crystal & space group & case & experimental value & theory & remark & result \\
\hline
hexagonal As1 Ba1 Li1 & P6̄m2, no. 187 & 1 GPa & - & PBEsol & - & atomic volume 26 Å3/atom \\
rhombohedral Ge7 Pr1 Rh3 & R3̄c, no. 167 & - & - & r2SCAN & - & mass per unit volume 8.44 g/cc; E_compound − E_competing phases 28 meV/atom; DOS at EF 0.21 per eV per atom \\
orthorhombic C1 N1 O1 Rb1 & Ima2, no. 46 & - & - & r2SCAN & - & enthalpy of formation -1.1 eV per atom \\
rock-salt BaSe & - & (001) biaxial strain, ε∥ = +1.5%, ε⊥ = 0 & unstrained BaSe (NaCl type, Fm-3m): smallest direct gap 3.66 eV (single crystal, 2 K, direct gap at X point) & PBE0@PBE & - & calculated minimum direct band gap 3.719 eV \\
hexagonal Ba1 C1 F1 Na1 O3 & P6̄m2, no. 187 & - & - & evGW0 from PBE & - & Eg^dir (evGW₀) 7.03 eV \\
GeSiHF7 & R3m & - & - & rev-vdW-DF2 & - & calculated minimum direct band gap 5.82 eV \\
orthorhombic Ni1 O5 Sr2 Tl1 & Ima2, no. 46 & - & - & r2SCAN+U & - & mass per unit volume 6.31 g/cc \\
CsPO3 & C2221 & - & - & DD-r2SCANH with spin-orbit coupling & - & calculated Eg 9.5 eV \\
orthorhombic Al1 Br1 O1 & Pmmn, no. 59 & - & - & r2SCAN & - & r2SCAN high-frequency relative permittivity 3.35 \\
orthorhombic Li1 Na1 Te4 Y2 & Imma, no. 74 & - & - & HSE06 & - & calculated minimum direct band gap 1.73 eV \\
alpha-Si3N4 & P31c & -1% uniaxial strain along [11-20] & - & GFN1-xTB (tight binding) & doubtful & harmonic mean of the directional hole effective masses 2.482 m0 \\
hexagonal Be1 Li1 Sb1 & P6₃mc, no. 186 & - & - & an optimally tuned hybrid (PBE-based) & - & tuned short-range exact-exchange admixture 24.6 %; Wannier spread Ω of the orbital used for tuning 4.04 Å² \\
tetragonal Co1 Cs3 O4 & I4̄2m, no. 121 & - & - & r2SCAN & - & mass per unit volume 4.64 g/cc; cohesive energy per atom 3.60 eV per atom \\
tetragonal Co1 Li2 O4 Si1 & I4̄, no. 82 & double counting: following, kelvin: 1200 & - & PBEsol+DMFT at 1200 K, paramagnetic & - & gap in the paramagnetic DMFT spectral function 5.0 eV; largest long-lived local moment along one axis in paramagnetic DMFT 2.9 μB; maximum root-mean-square z component of the instantaneous local moment in DMFT 2.90 μB \\
orthorhombic Mg1 Sn1 Yb1 & Pnma, no. 62 & - & - & r2SCAN & - & enthalpy of formation -0.6 eV per atom \\
orthorhombic Bi2 Cl2 I1 P1 & Pmn2₁, no. 31 & atomically thin sheet, layer count 2 & - & LDA & - & cleaving energy 0.3 J/m^2 \\
antiperovskite Mn₃PdN & Pm3̄m, no. 221 & - & - & r2SCAN & - & mass per unit volume 7.52 g/cc; E_compound − E_competing phases -31 meV/atom; cohesive energy per atom 4.26 eV per atom; DOS at EF 0.39 per eV per atom \\
AuCu3-type LuPd₃ & - & - & - & PBE & doubtful & density of states N(E) averaged over approximately EF ± 0.2 eV 0.533 states/eV per atom; Fermi-surface average of vF 4.217 10⁵ m/s \\
TiSi3C4 & P3m1 & - & - & PBEsol & - & bulk modulus B 204 GPa \\
hexagonal P1 Sb3 Zr5 & P6₃/mcm, no. 193 & - & - & PBEsol & - & enthalpy of formation -1.0 eV per atom \\
layered LiCoO2 & R-3m & - & thermal conductivity 4 W/(m K) (polycrystal, 280 K, steady-state) & PET-OMAD-S (machine-learned potential) & - & wavenumber of the lowest-lying optical phonon at the Brillouin zone centre (negative if imaginary) 245.7 cm-1; Tr(κL)/3 at 300 K 28.15 W/mK; lattice thermal conductivity perpendicular to the c axis at 300 K 38.44 W/mK; lattice thermal conductivity κL along c at 300 K 7.578 W/mK; isotropic average of the lattice thermal conductivity tensor at 300 K in the absence of isotopic disorder 28.72 W/mK \\
rhombohedral I3 O9 Tl1 & R3̄, no. 148 & - & - & an optimally tuned hybrid (PBE-based) & - & tuned short-range exact-exchange admixture 24.1 %; Wannier spread Ω of the orbital used for tuning 0.93 Å² \\
NaYS2 & R-3m & Sr substituting for Na, 1 in 7 & - & PBE & - & energy of substitution -0.8 eV \\
tetragonal B4 Ga2 O24 P6 & P4̄, no. 81 & - & - & r2SCAN & - & magnetic moment 0.0 μB per atom \\